tetragonal ordered Ge0.75Si0.25 in P-4m2, biaxially strained by -1.5% in the (001) plane by MACE-MPA-0 (machine-learned potential) → E_strain 3.792 meV/atom, mean in-plane stress (negative in compression) -1.821 GPa
LuMnC in P42/mmc by GGA-PBE → maximum magnetic moment on an individual atom 2.04 μB, magnetisation μ0M 0.00 T, absolute value of the spin polarization at EF 0.0 %, lowest energy among non-FM spin configurations, referenced to FM -110 meV per magnetic atom
gallium(II) sulfide, freestanding sheet, bilayer, parallel stacking, S over S by PBE+D4 → computed direct band gap 2.325 eV
tetragonal TaRuGe in P4/nmm by r²SCAN → lowest zone-centre optic mode frequency (negative when imaginary) 95.87 cm-1
YCu in Pm-3m by GGA-PBE → θD^el 291.0 K [measured: YCu (Pnma): Debye temperature 260 K (calorimetric, calorimetry 2-80 K)]
Al2PSb in P-4m2 by PBE+D3 → computed direct band gap 0.620 eV
orthorhombic NaCuS in Cmcm by r2SCAN+rVV10 → V/N 21.1 A^3/atom
trigonal Cs2BaGe4 in P3m1 by r²SCAN → ΔEf -0.27 eV atom⁻¹
δ-titanium nitride, [111] axis strained uniaxially by +2.4% by GGA-PBEsol → lowest zone-centre optic mode frequency (negative when imaginary) 516.2 cm-1, phonon resistivity ρph perpendicular to c at T = 300 K 14.79 uOhm cm, phonon-induced electrical resistivity in the c direction at 300 K 15.86 uOhm cm, electron-phonon mass enhancement parameter λ 0.691, electronic MFP λe (T = 300 K) 4.112 nm [measured: unstrained TiN (face-centred cubic, Fm-3m): resistivity 25 μΩ cm (298 K)]
rhombohedral SrGa2As2O7 in R32 by r²SCAN → ΔEf -2.01 eV atom⁻¹
rhombohedral B3AsSe6 in R-3 by an independent-particle absorption spectrum (r2SCAN, shifted to HSE06's gap) → Δn at 589 nm 0.341, 589 nm refractive index 2.25, computed absorption onset relative to the band gap 0.15 eV
cubic potassium bromide in Pm-3m by r²SCAN → r2SCAN electronic dielectric constant 2.77 [measured: KBr (Fm-3m): electronic permittivity 2.36 (298 K)]
Li2NiTiO4 in I4/mmm by r2SCAN+U → ΔEf -2.38 eV atom⁻¹
rhombohedral La2Si6O15 in R-3c by r²SCAN → high-frequency dielectric constant 2.77, wavenumber of the lowest optical phonon at the Γ point 62 cm-1, maximum zone-center phonon frequency with LO-TO splitting 1221 cm-1
tetragonal Sr5Ge3 in I4/mcm by r²SCAN → total magnetic moment per atom 0.00 Bohr magnetons per atom
rhombohedral La2BiBr2 in R-3m by vdW-DF3-opt2 → mass per unit volume 6.14 g cm⁻³, energy above the convex hull of competing phases 49 meV/atom, electronic density of states at the Fermi level N(EF) 0.47 per eV per atom
MgPt3 in Pm-3m by linear response in PBEsol → electron-phonon coupling constant λ 0.45
tetragonal BaMgHg in P4/nmm by r²SCAN → computed band-gap energy 0.00 eV
cubic thorium hexaboride in Pm-3m by GGA-PBEsol → direction-averaged CLTE (PBEsol, full QHA, T = 300 K) 6.0 ppm/°C, PBEsol percentage of the other modes' thermal expansion cancelled at 300 K by phonons that stiffen on expansion 0.0 %
orthorhombic BeSiS3 in C222, temperature: 300 by Boltzmann equation in PET-MAD (on a structure that the potential relaxed and DFT didn't) → phonon mean-free-path at a normalised accumulated thermal conductivity of 0.5 at 300 K (Peierls–Boltzmann equation, ML interatomic potential) 97.2 nm
beta-tin in I41/amd, biaxially strained by +2.4% in the (001) plane by PET-OMAD-S (machine-learned potential) → lowest zone-centre optic mode frequency (negative when imaginary) 37.45 cm-1
tetragonal ordered Ge0.5Si0.5O2 in I-4 by LDA+U → computed band-gap energy 4.91 eV
cubic strontium hydride in Fm-3m, gap: HSE06, wavelength: 589, thickness: 500 by r²SCAN → computed Kane energy at the minimum direct band gap 2.47 eV
zinc blende ZnS in F-43m, [110] axis strained uniaxially by -1% by PBE+D4+U → average electron effective mass 0.20 mₑ [measured: unstrained ZnS (cubic, F-43m): electron mass 0.34 m_e]
trigonal NaCaYF6 in P3 by DD-RSH-CAM with spin-orbit coupling → computed band-gap energy 13.58 eV
TiWCo6 in P4/mmm by GGA-PBE → ΔEf -0.18 eV atom⁻¹
Fe5Al in C2/m by r²SCAN → mass per unit volume 7.10 g cm⁻³, energy above the convex hull of competing phases -9 meV/atom, E_coh 4.62 eV atom⁻¹, electronic density of states at the Fermi level N(EF) 0.49 per eV per atom
orthorhombic AgCoSeCl in I212121 by r2SCANh → total magnetic moment per atom 0.00 Bohr magnetons per atom
coloradoite (mercury telluride), P = 6 GPa by GGA-PBEsol → V/N 31.1 A^3/atom [measured: HgTe (F-43m) at ambient pressure: volume 33.50 Å³/atom (diffraction)]
triclinic Na2CuCoF6 in P1 by r²SCAN → ΔEf -2.42 eV atom⁻¹
cubic AuCuIn in F-43m by PET-OMat-S (machine-learned potential) → ΔEf -0.02 eV atom⁻¹
trigonal Mn3Cr2Se6 in P-3m1 by r2SCAN+rVV10 → ΔEf -0.83 eV atom⁻¹